Simulation summary

neptunium(III) chloride (NpCl₃) [Cmcm, #63] | r²SCAN+rVV10 | energy above hull: 30 meV/atom | cohesive energy: 4.72 eV/atom | density: 5.75 g/cm³ | formation energy with spin-orbit coupling: -2.442 eV/atom; vs observed: NpCl3 (hexagonal, P63/m): density = 5.56 g/cm³, formation enthalpy = -904 kJ/mol (298 K)
Ir4CuGa3 [I4/mmm], (100) surface, 10.6 Å film | HSE06 | density of states within about 0.2 eV of the Fermi level: 0.328 states/eV per atom
PaNiRbTe₃ [P2₁/m, #11] | r²SCAN+rVV10 | nearest neighbours (Ni–Te): 2.52 Å | nearest neighbours (Pa–Te): 2.92 Å | nearest neighbours (Rb–Te): 3.62 Å
Ba(ClO3)2·H2O [C2/c] | r2SCAN (remark: without LO-TO splitting) | highest zone-center phonon: 3717 cm⁻¹; vs observed: highest zone-centre phonon = 3582 cm⁻¹ (90 K, vibrational spectroscopy)
GaAs0.125P0.625Sb0.25/Ge on Ge(110) | HSE06 with spin–orbit coupling (remark: this method failed a lab check: barrier for electrons) | electron barrier from the first layer into the second: -0.353 eV
ErMoO4F [P21/c] | r2SCAN | elastic constant (C44): 40.5 GPa | elastic constant (C55): 44.2 GPa | elastic constant (C66): 42.5 GPa | elastic constant (C15): -2.2 GPa | elastic constant (C25): 4.2 GPa | elastic constant (C35): -11.9 GPa
MgCdO2 [Cm] | r²SCAN with spin–orbit coupling | undoped conductivity over relaxation time (900 K): 0.0014 ×10¹⁸ per Ω m s
PdZrSb [Pnma, #62], (210) surface, Sb termination above Zr | r2SCAN | outer atoms move out from slab middle (Sb): 0.07 Å
orthorhombic strontium molybdenum trioxide, +1.5% uniaxial strain along [001] | HSE12+SOC | theoretical band gap: 0.00 eV
HfMgN₂ [P6̄, #174] | r2SCAN | magnetic moment: 0.00 μB per atom
CeLiClF₄ [C2/m, #12] | r2SCAN | electrons per atom (filled shells, F 2p): 5.5 | band centre from the valence band top (filled shells, F 2p): -3.08 eV
Sn11AsS24 [R-3] | r²SCAN+rVV10 | theoretical band gap with spin-orbit coupling: 0.13 eV
RhFeCaGe₂ [I4̄m2, #119] | r2SCAN | log moment slope with log volume: 0.66 | hydrostatic bulk modulus: 100 GPa
Ni₄TiHf₂Sb₄ [I4̄2m, #121] | HSE06 with spin–orbit coupling | undoped conductivity over relaxation time (a, 600 K): 0.011 ×10¹⁸ per Ω m s | undoped conductivity over relaxation time (a, 900 K): 0.20 ×10¹⁸ per Ω m s | undoped conductivity over relaxation time (c, 600 K): 0.0069 ×10¹⁸ per Ω m s | undoped conductivity over relaxation time (c, 900 K): 0.14 ×10¹⁸ per Ω m s
AgMg₄Sr [Pmma, #51] | r2SCAN (remark: metallic, and in good metals electrons carry most of the heat) | bulk over shear modulus: 1.76 | longitudinal sound speed: 4.46 km/s | transverse sound speed: 2.54 km/s | mean sound speed: 2.82 km/s | Debye temperature: 283 K | minimum lattice thermal conductivity: 0.60 W/(m K)
Ni₂Np [R3̄m, #166], +1.5% uniaxial strain along [0001], other dimensions held | PBEsol | density of states within about 0.4 eV of the Fermi level: 1.965 states/eV per atom